* trigonal AlSi2S (P-3m1, trigonal): r2SCAN+D4 calculated E_gap 0.82 eV
* trigonal ZrCo2Sb2 (P-3m1, trigonal), pressure: 3 GPa: DFT-PBEsol calculated E_gap 0.00 eV
* monoclinic HgTl2PbBr4 (C2/m, monoclinic): evGW0@r2SCAN calculated E_gap 3.14 eV
* triclinic CdZnSn2SbP3 (P1, triclinic), pressure: 8 GPa: revPBE0+SOC calculated E_gap 1.84 eV
* La2Rh3PtGe4 (P-4m2): DFT (r2SCAN) calculated E_gap 0.00 eV
* MgZrN2, (001) film, ~11 Å thick ({11-20} of the parent hexagonal lattice), outermost Mg replaced by Cu: HSEsol calculated E_gap 0.00 eV
* orthorhombic Ti15Al6Bi2As (Fmmm, orthorhombic): DFT (r2SCAN) calculated E_gap 0.00 eV
* monoclinic Pb2PdCl6 (P21/c, monoclinic): hybrid DFT (HSE06) calculated E_gap 2.87 eV
* MgNiP (P4/nmm), (100) surface, 5.6 Å film: hybrid DFT (HSE06) calculated E_gap 0.00 eV
* CdZnTe2 (R3m): hybrid DFT (HSE06) calculated E_gap 1.69 eV
* Au3AlBi (P-1): DFT (r2SCAN) calculated E_gap 0.00 eV
* monoclinic Zn4S3Te (Cm, monoclinic): evGW0@r2SCAN calculated E_gap 2.37 eV
* SrAg2O2 (I41/amd): hybrid DFT (HSE06) calculated E_gap 2.66 eV
* cubic RbLi3Cd4F12 (Im-3, cubic): hybrid DFT (HSE06) calculated E_gap 5.63 eV
* MnRu5Al6 (Cmmm): DFT (r2SCAN) calculated E_gap 0.00 eV
* orthorhombic Ca2LaIr (Pnma, orthorhombic), (001) surface plane, 9.8 Å thin film: HSE12s calculated E_gap 0.00 eV
* RbPuO3(SeO3) (P1): DFT (r2SCAN) calculated E_gap 1.83 eV
* monoclinic CaV2O6 (C2/m, monoclinic): GW (G0W0@r2SCAN) calculated E_gap 5.06 eV
* orthorhombic ThMnAl (Imma, orthorhombic): DFT (r2SCAN) calculated E_gap 0.00 eV
* orthorhombic HfTi2Au2NiAl3 (Amm2, orthorhombic): DFT (r2SCAN) calculated E_gap 0.00 eV
* monoclinic Zn2InGaO5 (Cm, monoclinic): hybrid DFT (HSE06) calculated E_gap 2.36 eV [experiment: Zn2InGaO5 (P63/mmc): band gap = 3.16 eV (powder, diffuse reflectance)]
* monoclinic C10H10Cd2N4O10 (P21/c, monoclinic): hybrid DFT (HSE06) calculated E_gap 4.42 eV
* tetragonal TiVAl2 (P4/mmm, tetragonal): hybrid DFT (HSE06) calculated E_gap 0.00 eV
* SeF4 (P21), at 2 GPa: DFT (LDA) calculated E_gap 4.29 eV